Computed values

formula; symmetry; method; result; experiment
hexagonal Nb4VN6; P-6c2; DFT (PBEsol); "elastic shear modulus 178 GPa; Young's modulus E 441 GPa"; -
Mn3SnGe2; P6/mmm; r2SCAN meta-GGA; elastic shear modulus 54 GPa; -
TaOCl3; P63/m; r²SCAN+rVV10; "elastic shear modulus 15 GPa; Young's modulus E 36 GPa"; -
cubic holmium oxide (Ho2O3); Ia-3; r2SCAN meta-GGA; "elastic shear modulus 70 GPa; Young's modulus E 183 GPa"; shear modulus 65.54 GPa (polycrystal, sonic resonance), Young's modulus 175 GPa
tetragonal Ba3PbMgUO9; P4/nmm; r2SCAN meta-GGA; "elastic shear modulus 65 GPa; Young's modulus E 165 GPa"; -
trigonal HfNb2CN2; P-3m1; r2SCAN meta-GGA; "elastic shear modulus 170 GPa; Young's modulus E 423 GPa"; -
RbBiO2; C2/c; r2SCAN meta-GGA; "elastic shear modulus 16 GPa; Young's modulus E 39 GPa"; -
monoclinic MnRhS4; P2_1/c; r2SCAN meta-GGA; "elastic shear modulus 126 GPa; Young's modulus E 300 GPa; Poisson ratio (ν) 0.19; D_calc 5.57 g/cm^3; bulk modulus 162 GPa; AU 0.32"; -
cubic La4RuZn; F-43m; r2SCAN meta-GGA; "elastic shear modulus 12.8 GPa; Young's modulus E 35.2 GPa; Poisson ratio (ν) 0.38; D_calc 6.97 g/cm^3; bulk modulus 47.9 GPa; AU 0.06"; -
monoclinic Ac2MgHfTe6; P2_1/c; r²SCAN+rVV10; "elastic shear modulus 29 GPa; Young's modulus E 75 GPa"; -
monoclinic LiRh5In4; C2/m; DFT (PBEsol); "elastic shear modulus 71 GPa; Young's modulus E 185 GPa"; -
monoclinic MnGeSe3; P2_1/m; r²SCAN+rVV10; "elastic shear modulus 19.8 GPa; Young's modulus E 50.8 GPa; Poisson ratio (ν) 0.28; D_calc 5.56 g/cm^3; bulk modulus 34.3 GPa; AU 3.8"; -
CaIn2; Fd-3m; r2SCAN meta-GGA; "elastic shear modulus 21 GPa; Young's modulus E 55 GPa"; -
hexagonal Rh3Sn; P6_3/mmc; r2SCAN meta-GGA; "elastic shear modulus 81.8 GPa; Young's modulus E 219 GPa; Poisson ratio (ν) 0.34; D_calc 11.7 g/cm^3; bulk modulus 223 GPa; AU 0.49"; -
cubic TaNb6Al; Pm-3; r2SCAN meta-GGA; "elastic shear modulus 67.0 GPa; Young's modulus E 178 GPa; Poisson ratio (ν) 0.33; D_calc 8.88 g/cm^3; bulk modulus 175 GPa; AU 0.01"; -
rhombohedral Pt3In4; R-3m; r2SCAN meta-GGA; "elastic shear modulus 21 GPa; Young's modulus E 59 GPa"; -
tetragonal Ti2Pd9Sn; P4/mmm; r2SCAN meta-GGA; "elastic shear modulus 82.1 GPa; Young's modulus E 215 GPa; Poisson ratio (ν) 0.31; D_calc 10.7 g/cm^3; bulk modulus 186 GPa; AU 0.30"; -
monoclinic BaCrTeO6; C2; r2SCAN meta-GGA; "elastic shear modulus 38 GPa; Young's modulus E 101 GPa"; -
Ca2NiIn8; P4/mmm; r2SCAN meta-GGA; "elastic shear modulus 27.5 GPa; Young's modulus E 70.1 GPa; Poisson ratio (ν) 0.27; D_calc 6.73 g/cm^3; bulk modulus 51.8 GPa; AU 0.02"; -
cubic Ca3Ru4Ga4; I-43m; r2SCAN meta-GGA; "elastic shear modulus 42.4 GPa; Young's modulus E 111 GPa; Poisson ratio (ν) 0.31; D_calc 6.02 g/cm^3; bulk modulus 98.4 GPa; AU 0.02"; -
Ag2CuAsS4; I-4; r2SCAN meta-GGA; "elastic shear modulus 15.8 GPa; Young's modulus E 43.9 GPa; Poisson ratio (ν) 0.39; D_calc 4.77 g/cm^3; bulk modulus 63.9 GPa; AU 0.64"; -
Sc9Hf2Zr; P4/mmm; r2SCAN meta-GGA; "elastic shear modulus 34.4 GPa; Young's modulus E 87.4 GPa; Poisson ratio (ν) 0.27; D_calc 4.90 g/cm^3; bulk modulus 63.8 GPa; AU 1.1"; -
tetragonal Sr2Cu4SnAs3; P-4m2; r2SCAN meta-GGA; "elastic shear modulus 36.9 GPa; Young's modulus E 95.6 GPa; Poisson ratio (ν) 0.30; D_calc 6.62 g/cm^3; bulk modulus 78.3 GPa; AU 0.09"; -
tetragonal VRu2Pt; P4/mmm; r2SCAN meta-GGA; "elastic shear modulus 180 GPa; Young's modulus E 450 GPa; Poisson ratio (ν) 0.25; D_calc 13.5 g/cm^3; bulk modulus 300 GPa; AU 0.52"; -